La₅P₄Se [Immm], (011) slab, terminated by a half layer of Se over La by r2SCAN+rVV10 -> outward relaxation of surface Se atoms relative to the slab center 0.06 Å
O₉P₃Rh [P1̄] by DFT-r2SCAN -> me* at 16° from the ab-plane normal 5.8 m₀, conduction-band effective mass 30° off the bc-plane normal 10 m₀, effective electron mass at 12° to the [11̄0] direction 19 m₀
F₃In [R3̄c], hole self-trapping by DFT-r2SCAN -> polaron self-trapping energy 1.75 eV, trap level above the valence band edge 4.02 eV, lattice deformation energy 2.27 eV, activation energy for hopping 0.14 eV
BiHfIr [F4̄3m], using the HfCoBi cell parameters by sX-LDA -> calculated E_gap 1.10 eV
Th₃CmO₈ [R3̄m] by DFT-r2SCAN -> Cm magnetic moment 5.94 μ_B
AgAl₃CuPt [Pmm2] by r2SCAN-L (remark: doubtful: it includes the strain energy of another functional's geometry) -> heat of formation -0.33 eV/atom
S₂Si [P2₁/c], S-site F, reduced coordinates (0.25, 0.14, 0.49), position 4e by DD-RSH-CAM -> ε(+/0) − Ev 2.66 eV, Ec − ε(+/0) 2.29 eV, ε(0/-) − Ev 3.14 eV, Ec − ε(0/-) 1.81 eV
ILaNiO₆ [P312], (112̄0) slab, 10.4 Å thick by CHGNet 0.3.0+D3(BJ) (machine-learned potential) -> γ_surf 1.13 J m⁻²
CeS₄Tl₂U [P2/m] by DFT-HSE06 -> calculated E_gap 1.42 eV
Nb4TaC5 [I4/m] by PBEsol+DMFT -> largest persistent d-electron local moment in the paramagnet 0.050 μ_B, maximum instantaneous local moment of a d shell 1.653 μ_B, quasiparticle mass enhancement 1.049
Nb₂RhV₃ [P6₃/mmc] by DFT-r2SCAN -> B0 215 GPa
CsH₂Rb [P4/mmm], neutral Rb monovacancy, relative to the pure elements, supercell of 32 atoms by MACE-MPA-0 (machine-learned potential) -> energy of formation 0.45 eV
Y2Si9B36C [Cm] by DFT-r2SCAN -> heat of formation -0.23 eV/atom
β-NOTa by r2SCANh -> calculated Eg^dir 3.30 eV, calculated band gap including spin-orbit coupling 3.06 eV, density 11.02 g/cm3, ΔE vs. competing phases -55 meV atom⁻¹; vs measured: smallest direct gap = 2.67 eV (powder, optical), band gap = 2.5 eV (approximate value)
Hg8Cd3PtTe8S4 [Cm] by DFT-HSE06 -> calculated E_gap 0.50 eV
C₇H₈N₂O₂ [P1̄] by r2SCAN+rVV10 -> elastic shear modulus 5.6 GPa, Young's modulus 14.6 GPa, Poisson's ratio (μ) 0.30, density 1.46 g/cm3, inverse volume compressibility 11.1 GPa, AU 8.1
BaAu [Pnma] by BEEF-vdW -> average volume per atom 35.3 Å³/atom; vs measured: volume = 32.83 Å³/atom (diffraction)
C₁₅H₁₀Cl₂N₄O₂ [P1̄] by r2SCAN with spin–orbit coupling -> bandgap (r2SCAN, SOC included) 2.80 eV
Al₆AsS₄ [Cmcm] by DFT-r2SCAN -> average volume per atom 19.1 Å³/atom
CaO₅Te₂ [P2₁/c] by DFT-HSE06 -> calculated Eg^dir 4.82 eV, calculated band gap including spin-orbit coupling 4.70 eV
amorphous SnO (atomic ratio Sn:O = 33.3:66.7), Sn-site Mo, mean of the individual site values by DFT-HSE06 (remark: this method missed its lab check; a learned potential made the glass; only 2 of 6 sites gave a value) -> -1 → 0 charge transition level above the valence band top, atoms fixed in the relaxed structure of charge state -1 2.42 eV, vertical transition level (-1 → 0), depth below the conduction band minimum -0.05 eV
Bi₂O₁₀Se₃ [C2/c], (110) slab, terminated by a half layer of O over O and Se by DFT-r2SCAN -> tensile surface stress τ averaged over in-plane directions -0.8 N/m
Ba₂O₃Sr [Fddd], (102) slab, terminated by a half layer of Ba₂O₂ over BaSrO₂ by DFT-r2SCAN -> outward relaxation of surface Ba atoms relative to the slab center 0.09 Å, outward relaxation of surface O atoms relative to the slab center -0.28 Å
CoFe₄Hf₅ [P4/mmm] by DFT-r2SCAN -> ρλ along the worst axis 32.4 ×10⁻¹⁶ Ω m²
IrMnRh₆ [P4/mmm] by DFT-r2SCAN -> calculated E_gap 0.00 eV
Ba5In4Po4S7 [Imm2] by r2SCAN+rVV10 -> shortest In–S distance 2.44 Å, shortest In–Po distance 2.87 Å, shortest Ba–S distance 3.13 Å
AsMgPSn [I2₁2₁2₁] by r2SCAN and r2SCAN+rVV10 (remark: signs depend on the cell's orientation) -> linear electrooptic coefficient r63 (electronic only) -4.01 pm/V, linear electrooptic coefficient r41 (electronic only) -3.75 pm/V, linear electrooptic coefficient r52 (electronic only) -3.74 pm/V
CdIn2SnAs4 [I-42m], holes by r2SCAN with spin–orbit coupling (remark: The undoped crystal's own electrons and holes change the coefficient by 10 μV/K or more up to 10¹⁹ per cm³ at 300 K, up to 10¹⁹ at 600 K and up to 10²⁰ at 900 K, and the second set's often at heavier doping and lower temperature too. Those values, of which some even have their sign reversed, hang on the gap, and on giving electrons and holes the same relaxation time. r2SCAN usually makes a gap too narrow. HSE06 gives these bands a gap of 0.30 eV) -> Seebeck coefficient at 900 K and a carrier concentration of 1e+18 cm⁻³ -52 μV K⁻¹, Seebeck coefficient at 900 K and a carrier concentration of 1e+19 cm⁻³ 73 μV K⁻¹, Seebeck coefficient at 900 K and a carrier concentration of 1e+20 cm⁻³ 234 μV K⁻¹, Seebeck coefficient at 900 K and a carrier concentration of 1e+21 cm⁻³ 110 μV K⁻¹
IrO₆Sr₂Ti [Fm3̄m] by DFT-r2SCAN -> mean local plus induced spin moment per Ir atom 0.97 μ_B
MgPt2Al [P4/mmm] by DFT (LDA) -> lowest ω_opt(Γ) (< 0 if imaginary) 87.83 cm^-1
Tl5Mn3Cl12 [P-62m] by r2SCAN+U+rVV10 -> N(EF) including spin-orbit coupling 0.34 per eV per atom
CrLiO₆Si₂ pyroxene [C2/c] by r2SCAN+U -> electric field gradient (EFG) Vzz at lithium nuclei -0.105 ×10²¹ V/m², asymmetry parameter η of the Li EFG tensor 0.15, absolute value of the nuclear quadrupole coupling constant of lithium 0.102 MHz, highest NQR transition frequency for Li 0.051 MHz, electric field gradient (EFG) Vzz at chromium nuclei 1.14 ×10²¹ V/m², asymmetry parameter η of the Cr EFG tensor 0.32